Simulation summary

C<sub>16</sub>H<sub>20</sub>Co<sub>3</sub>N<sub>14</sub>O<sub>12</sub> [P-1] was studied in r2SCAN+rVV10, where its effective mass of electrons equals 17.00 m_e.

Within r²SCAN, CaCu<sub>3</sub>Al<sub>2</sub> [Cmcm] is found to have a size of the Al NMR quadrupolar coupling C<sub>Q</sub> of 3.57 MHz and a maximum aluminum nuclear quadrupole resonance (NQR) frequency of 0.990 MHz.

Within r²SCAN, CrSnSeF<sub>2</sub> [P4/mmm] is found to have a Se 4p PDOS per atom integrated over occupied states of 4.6, a band center ε_4p − E<sub>F</sub> of occupied Se states of -4.14 eV, a F 2p PDOS per atom integrated over occupied states of 5.7 and a band center ε_2p − E<sub>F</sub> of occupied F states of -6.60 eV.

Within GGA-PBEsol, In<sub>7</sub>As<sub>2</sub>Sb<sub>5</sub> [R3m] (uniaxially strained by -1.5% along [11-20]) (remark: without LO-TO splitting) is found to have a highest phonon wavenumber at q = 0 (without LO–TO splitting) of 204 cm^-1.

N-type carriers in columbite-type magnesium niobate was studied in HSE06 + SOC (remark: The electrons are so heavy that they may hop rather than move in bands, which the calculation assumes), where its thermoelectric power (TEP) at 300 K with doping of 1e+18 per cubic centimetre equals -734 uV/K, its thermoelectric power (TEP) at 300 K with doping of 1e+19 per cubic centimetre equals -536 uV/K, its thermoelectric power (TEP) at 300 K with doping of 1e+20 per cubic centimetre equals -340 uV/K and its thermoelectric power (TEP) at 300 K with doping of 1e+21 per cubic centimetre equals -158 uV/K.

Within r²SCAN, dysprosium oxide (Dy<sub>2</sub>O<sub>3</sub>) [R-3m] is found to have a volume per atom of 13.7 Å³/atom. Experimentally, Dy2O3 (Ia-3) has a volume of 15.01 Å³/atom (diffraction).

A (001) slab of Ta<sub>6</sub>RhPt<sub>5</sub> [Immm] (17.8 Å thick) was studied in r²SCAN, where its average nearest-neighbor distance equals 2.781 angstrom, its film thickness (nucleus to nucleus) equals 15.86 angstrom and its minimum interatomic distance equals 2.744 angstrom.

K2(HF)4(HF2)F [P21/c] was studied in r²SCAN, where its effective hole mass along the crystallographic c axis equals 22 m_e.

Sr3Bi2Se6 [R-3m] (-1% uniaxial strain along [1-100]) was studied in r2SCAN+D3(BJ), where its calculated minimum direct band gap equals 1.025 eV.

Cd at the Ga position (CdGa) in pentamagnesium digallide (Mg<sub>5</sub>Ga<sub>2</sub>) [C2/c] (1 out of 8) was studied in PBEsol+D3(BJ), where its mean density of states in a window of roughly ±0.4 eV centred on E<sub>F</sub> equals 0.346 states/eV per atom.

praseodymium oxybromide (PrOBr) [P4/nmm] was studied in r²SCAN, where its formation enthalpy equals -3.14 eV atom⁻¹.

A (110) slab of barium magnesium rhenium oxide (Ba<sub>2</sub>MgReO<sub>6</sub>) [Fm-3m] (top layer 2 O, then Ba<sub>2</sub>MgReO<sub>2</sub>) was studied in r²SCAN, where its work function Φ equals 3.48 eV.

Within MACE-MPA-0 (machine-learned potential), NbRh<sub>5</sub>In<sub>4</sub> [P4/mmm] is found to have an elastic stiffness constant C<sub>44</sub> of 73.23 GPa, a VRH Poisson's ratio of 0.350, a polycrystalline longitudinal sound velocity of 4.518 km/s, a polycrystalline shear wave velocity of 2.172 km/s and a Debye temperature from elastic wave velocities of 283.5 K.

Within LDA, Zn<sub>3</sub>NbAu<sub>4</sub> [P4/mmm] is found to have a mean density of states in a window of roughly ±0.2 eV centred on E<sub>F</sub> of 0.392 states/eV per atom.

CuFeAtO6 [P42nm] was studied in r2SCAN+U, where its electronic DOS at the Fermi energy equals 0.18 per eV per atom.

Within r2SCAN with HSE06 band edges, Nb at the Sn position (NbSn) in tin disulfide (SnS<sub>2</sub>) [Fd-3m] (remark: further charges may be stable) is found to have an unpaired-electron count n<sub>unp</sub> at a net charge of +1 of 0.00, an unpaired-electron count n<sub>unp</sub> at a net charge of 0 of 1 and an unpaired-electron count n<sub>unp</sub> at a net charge of -1 of 2.

Within GGA-PBEsol, InHCl [I4/mmm] is found to have a lowest optical phonon frequency at Γ (imaginary shown as negative) of 31.65 cm^-1.

Sc<sub>2</sub>AsSb [P4/mmm] was studied in LDA (VWN), where its mean density of states in a window of roughly ±0.2 eV centred on E<sub>F</sub> equals 0.151 states/eV per atom and its mean Fermi speed equals 5.784 10⁵ m/s.

Within r2SCAN+rVV10 with HSE06 band edges, the O self-interstitial (O<sub>i</sub>) in niobium oxytrifluoride (NbOF<sub>3</sub>) [Cmcm] (growth conditions giving the lowest defect formation energy) is found to have a formation energy in the +2 charge state with the Fermi level at the valence band maximum of 0.10 eV, a formation energy in the +1 charge state with the Fermi level at the valence band maximum of 0.89 eV, a formation energy in the 0 charge state with the Fermi level at the valence band maximum of 2.78 eV, a formation energy in the -1 charge state with the Fermi level at the valence band maximum of 5.89 eV and a formation energy in the -2 charge state with the Fermi level at the valence band maximum of 8.68 eV.

Within r²SCAN, CeRhPb [P-62m] is found to have an electronic DOS at the Fermi energy of 1.63 per eV per atom.

FePd3 [Pmmn] was studied in r²SCAN, where its shear modulus G equals 49.1 GPa, its Young's modulus E equals 135 GPa, its Poisson's ratio (μ) equals 0.38, its ρ equals 10.8 g/cm³, its bulk modulus (K) equals 184 GPa and its universal anisotropy index (5G_V/G<sub>R</sub> + K<sub>V</sub>/K<sub>R</sub> − 6) equals 0.55. When FePd3 (atomically ordered cubic (Cu3Au type), Pm-3m) is measured, the bulk modulus is 188 GPa (single crystal, high-pressure single-crystal neutron diffraction).

GaIrSe3 [C2/m] was studied in r2SCAN+rVV10, where its net magnetic moment μ equals 0.00 μB/atom.

Within r2SCAN+rVV10, C<sub>19</sub>H<sub>15</sub>FeNO<sub>3</sub> [P-1] is found to have a C 2p PDOS per atom integrated over occupied states of 2.8, a carbon 2p band centre (filled states only, valence band top at zero) of -5.28 eV, an O 2p PDOS per atom integrated over occupied states of 4.4 and an oxygen 2p band centre (filled states only, valence band top at zero) of -4.27 eV.

Pd<sub>8</sub>AgSe<sub>2</sub> [Cm] was studied in r²SCAN, where its Drude plasma frequency equals 2.87 eV, its root mean square (RMS) electron velocity on the Fermi surface equals 3.13 ×10⁵ m/s, its λ × ρ<sub>0</sub> equals 19.8 ×10⁻¹⁶ Ω m², its minimum plasma frequency equals 2.69 eV, its highest plasma frequency ω<sub>p</sub> in any direction equals 3.04 eV and its ρλ product along the best axis equals 17.7 ×10⁻¹⁶ Ω m².